| Compound | Space group | Case | experiment | Method | Remark | Result |
|---|---|---|---|---|---|---|
| Bi₆O₁₆S₂Zn | C2, monoclinic | - | - | r2SCAN shifted to the HSE06 gap | - | refractive index at long wavelengths 2.07; electronic permittivity 4.27; refractive index at 589 nm 2.12; birefringence at long wavelengths 0.105; birefringence at 589 nm 0.117; Abbe number 29 |
| Sm4O4Se3 | Amm2 | - | - | r²SCAN | - | energy of formation -3.1 eV per atom |
| AgPdBr3 | P-1 | - | - | r2SCAN+rVV10 | - | exfoliation energy without relaxing the layer 15.1 meV/Å²; layer spacing in the crystal 6.28 Å; shortest contact between layers 3.62 Å |
| Ag₃GeP₇ | P2₁/m, monoclinic | - | - | r²SCAN | - | rms displacement at 298 K (P, a) 0.086 Å; rms displacement at 298 K (P, b) 0.083 Å; rms displacement at 298 K (P, c) 0.089 Å |
| (GaₓY₁₋ₓ)₂O₃ (x = 0.875) | C2/m, monoclinic | random mixed crystal | - | r²SCAN | - | mixing energy 50.7 meV/atom; interaction parameter 1.160 eV per shared site; density 5.76 g/cm³; volume above Vegard's law 1.9 % |
| GePdZr | P6̄2m, hexagonal | - | - | HSE06 | - | calculated band gap 0.0 eV |
| Ca₂FP | Pmmn, orthorhombic | - | - | PBEsol | - | calculated smallest direct gap 0.981 eV |
| Fm-3m YSe(100) on R-3 Zn2SiO4(11-20) | - | - | - | r2SCAN+rVV10 | this method failed a lab check: work of separation | work of separation 1.58 J/m² |
| SrMnGa2Ge | P4/mmm | - | - | r²SCAN | - | resistivity times mean free path along worst axis 32.3 ×10⁻¹⁶ Ω m² |
| C15 TaV2 | Fd-3m | - | volume 15.29 Å³/atom (diffraction) | vdW-DF3-opt1 | - | volume 15 Å³ per atom |
| (001) LuO₆V₂ surface | P1̄, triclinic | O-terminated, with O and V beneath | - | r2SCAN+U | - | moment within spheres of topmost atoms (V) 0.68 μB |
| CaO₈V₄ | Cm, monoclinic | - | - | r2SCAN+U | has imaginary modes | most imaginary phonon frequency -33 cm-1; highest phonon frequency 729 cm-1; highest longitudinal phonon frequency at gamma 722 cm-1 |
| CaNiO3 | P63/mmc | - | - | HSE06 | - | calculated band gap 2.9 eV |
| ClCs₅ORb₂ | Cmc2₁, orthorhombic | - | - | r2SCAN+rVV10 | - | field gradient Vzz (O) 2.10 ×10²¹ V/m²; field gradient's asymmetry (O) 0.74; quadrupole coupling size (O) 1.30 MHz; highest NQR line (O) 0.359 MHz; field gradient Vzz (Cl) -0.43 ×10²¹ V/m²; field gradient's asymmetry (Cl) 0.33 |
| B₂O₂₅S₆Zn₄ | P3̄, trigonal | - | - | r²SCAN | - | electrons per atom (filled shells, Zn 3d) 10; band centre from the valence band top (filled shells, Zn 3d) -3.96 eV; electrons per atom (filled shells, B 2p) 1.2; band centre from the valence band top (filled shells, B 2p) -7.26 eV; electrons per atom (filled shells, S 3p) 1.2; band centre from the valence band top (filled shells, S 3p) -6.56 eV |
| AuBiKNa | P2₁/m, monoclinic | - | - | r2SCAN+rVV10 | - | electron mass (along b) 0.12 m_e; electron mass (at 18° from c) 0.72 m_e; electron mass (at 18° from the normal to the bc plane) 1.0 m_e |